r2SCAN meta-GGA predicts that V2WAl (Ama2) has a saturation magnetization of 0.18 T and a spin polarisation P(E_F) of -43 %.

r2SCAN meta-GGA predicts that MoCr₃ (Fm-3m, cubic) has a saturation magnetization of 0.017 T and a spin polarisation P(E_F) of 4 %.

r2SCAN meta-GGA predicts that ordered FeTe₀.₅S₁.₅ (Pm, monoclinic) has a saturation magnetization of 0.018 T and a spin polarisation P(E_F) of 1 %.

r2SCAN meta-GGA gives HfNb₃Cr₈ (P3m1, trigonal) a saturation magnetization of 0.006 T and a spin polarisation P(E_F) of 0.0 %.

r2SCAN+rVV10 predicts that BaScBi (I4/mmm) has a saturation magnetization of 0.11 T and a spin polarisation P(E_F) of 77 %.

r2SCAN meta-GGA gives Sc4ZrAu5 (Pmmm) a saturation magnetization of 0.047 T and a spin polarisation P(E_F) of 9 %.

r2SCAN meta-GGA predicts that Mn₇SnN₂ (P4/mmm, tetragonal) has a saturation magnetization of 0.23 T and a spin polarisation P(E_F) of -20 %.

r2SCAN meta-GGA predicts that Sr2AmNbO6 (P21/c) has a saturation magnetization of 0.48 T.

r2SCAN+rVV10 predicts that Ba₇In₂SbN₂ (Cmmm, orthorhombic) has a saturation magnetization of 0.027 T and a spin polarisation P(E_F) of -74 %.

r2SCAN+U gives Fe₉Ti₇O₂₄ (P1, triclinic) a saturation magnetization of 0.77 T.

r2SCAN meta-GGA gives Cr₂Mn₂₁C₆ (P1, triclinic) a saturation magnetization of 0.12 T and a spin polarisation P(E_F) of -17 %.

r2SCAN meta-GGA predicts that TiFeCo₂ (Fm-3m, cubic) has a saturation magnetization of 1.35 T and a spin polarisation P(E_F) of 56 %.

r2SCAN meta-GGA gives LiCu₃MnTe₄ (P-43m, cubic) a saturation magnetization of 0.16 T and a spin polarisation P(E_F) of 58 %.

r2SCAN meta-GGA gives LiEu₂(CN₂)I₃ (Fd-3m, cubic) a saturation magnetization of 0.74 T.

r2SCAN meta-GGA predicts that AuCr₄S₈ (F-43m, cubic) has a saturation magnetization of 0.46 T and a spin polarisation P(E_F) of 52 %.

r2SCAN+U predicts that CrSnF₄ (C2/c, monoclinic) has a saturation magnetization of 0.53 T.

r2SCAN+U gives CrPO4 (Pnma) a saturation magnetization of 0.54 T.

r2SCAN meta-GGA predicts that Sr₂UVS₆ (P-1, triclinic) has a saturation magnetization of 0.15 T.

r2SCAN meta-GGA predicts that Y₂HfCo₉ (R-3m, rhombohedral) has a saturation magnetization of 0.81 T and a spin polarisation P(E_F) of -62 %.

r2SCAN meta-GGA predicts that Mg₂V₄O₉ (C2/c, monoclinic) has a saturation magnetization of 0.47 T and a spin polarisation P(E_F) of 100 %.

r2SCAN+rVV10 gives Rb₃Ce₂MgS₆ (C2/m, monoclinic) a saturation magnetization of 0.036 T and a spin polarisation P(E_F) of 100 %.

r2SCAN meta-GGA gives Mn₄FeGe₃ (P-31m, trigonal) a saturation magnetization of 1.58 T and a spin polarisation P(E_F) of -15 %. Experiment gives Mn0.8Fe0.2Ge0.6 (alloy, P63/mcm) a saturation moment per atom of 1.469 μB (saturation moment per metal atom).

r2SCAN+U predicts that Cs3Li2PuBr8 (P-3m1) has a saturation magnetization of 0.11 T.

r2SCAN meta-GGA predicts that Ti4NbBi4 (I4/m) has a saturation magnetization of 0.10 T and a spin polarisation P(E_F) of 26 %.

r2SCAN meta-GGA gives BaZnAm₂S₅ (I4/mcm, tetragonal) a saturation magnetization of 0.68 T and a spin polarisation P(E_F) of 100 %.

r2SCAN meta-GGA predicts that Mg₂MnIn₃S₈ (C2/m, monoclinic) has a saturation magnetization of 0.15 T and a spin polarisation P(E_F) of 100 %.

r2SCAN meta-GGA predicts that Zr₃TaV₈ (R3m, rhombohedral) has a saturation magnetization of 0.16 T and a spin polarisation P(E_F) of -9 %.

r2SCAN+rVV10 predicts that Sr₂MnInSe₅ (Cmc2₁, orthorhombic) has a saturation magnetization of 0.20 T and a spin polarisation P(E_F) of 100 %.

r2SCAN+U predicts that Ni₂FePaO₆ (R3, rhombohedral) has a saturation magnetization of 0.51 T.

r2SCAN+U predicts that Li₂Ti₂(PO₄)₃ (Pbcn, orthorhombic) has a saturation magnetization of 0.052 T.

r2SCAN meta-GGA predicts that MnFeIr₆ (P4/mmm, tetragonal) has a saturation magnetization of 0.075 T and a spin polarisation P(E_F) of -23 %.

r2SCAN+U gives InCrO₃ (R-3, rhombohedral) a saturation magnetization of 0.62 T.